| Compound | Space group | System | Functional | Remark | Result | measured |
|---|---|---|---|---|---|---|
| hexagonal PtIr$_3$ | P$\bar{6}$m2, hexagonal | - | DFT (LDA) | without LO-TO splitting | ω$_{max}$(Γ) 210 cm⁻¹ | - |
| tetragonal SnBa$_4$TeS$_4$ | I4/mmm, tetragonal | - | DFT (r2SCAN) | - | formation energy -1.9 eV per atom | - |
| PbBiCuFe2Se6 | Cm, No. 8 | - | r2SCAN linear response, mean field | - | Néel temperature in the mean-field approximation (linear response) 1064 K | - |
| PbFCl-type NdSF | - | - | DFT (PBE) | - | volume 18 Å³ per atom | volume 17.88 Å³/atom (diffraction) |
| clausthalite (PbSe) | - | - | GFN1-xTB (tight binding) | - | volume 26 Å³ per atom | volume 28.67 Å³/atom (298 K, diffraction) |
| CsCl-type CaPd | Pm-3m | - | DFT (PBE) | - | D(E) averaged from about 0.2 eV below to about 0.2 eV above E$_F$ 0.390 states/eV per atom; average Fermi velocity 6.523 10⁵ m/s; G$_{VRH}$ 20.85 GPa; Hill-averaged Young's modulus 55.59 GPa; elastic constant C$_{11}$ 74.93 GPa; elastic constant C$_{12}$ 45.63 GPa | - |
| tetragonal CO$_2$ | I$\bar{4}$2d, tetragonal | - | MACE-MPA-0 (machine-learned potential) | - | formation energy -1.1 eV per atom | - |
| trigonal YLuO$_3$ | P3m1, trigonal | - | MACE-MPA-0 (machine-learned potential) | - | volume 13 Å³ per atom | - |
| trigonal BiCaKI$_6$ | P312, trigonal | - | vdW-DF-cx | - | crystallographic density D$_x$ 4.19 g/cc | - |
| tetragonal In$_2$ZnSe$_4$ | I$\bar{4}$, tetragonal | - | optB86b-vdW | - | crystallographic density D$_x$ 5.35 g/cc; energy above the convex hull of competing phases -24 meV per atom | density 5.44 g/cm³ (defect chalcopyrite) |
| tetragonal Os$_4$ReW$_2$SiB$_2$ | P4/mbm, tetragonal | - | DFT (r2SCAN) | - | volume 12 Å³ per atom | - |
| WIr2Al | P4/mmm | - | DFT (r2SCAN) | - | lowest zone-centre optic mode frequency (negative when imaginary) 113.7 cm⁻¹ | - |
| LaAgSi | I41md | - | DFT (r2SCAN) | - | crystallographic density D$_x$ 6.38 g/cc; energy above the convex hull of competing phases 53 meV per atom; cohesive energy of the solid 4.39 eV per atom; N(E$_F$) 0.68 per eV per atom | - |
| monoclinic Na$_3$BN$_2$ | P2$_1$/c, monoclinic | - | DFT (r2SCAN) | - | magnetization M 0.0 Bohr magnetons per atom | - |
| rhombohedral Zn$_3$CdNi$_3$La$_{12}$ | R3, rhombohedral | ISPIN = 1 | r2SCAN+rVV10 | - | formation energy -0.2 eV per atom | - |
| CoBr2 | Pnnm | - | r2SCAN+U+rVV10 | - | crystallographic density D$_x$ 5.07 g/cc; energy above the convex hull of competing phases 61 meV per atom | CoBr2 (hexagonal, P-3m1): density 4.91 g/cm³ (298 K) |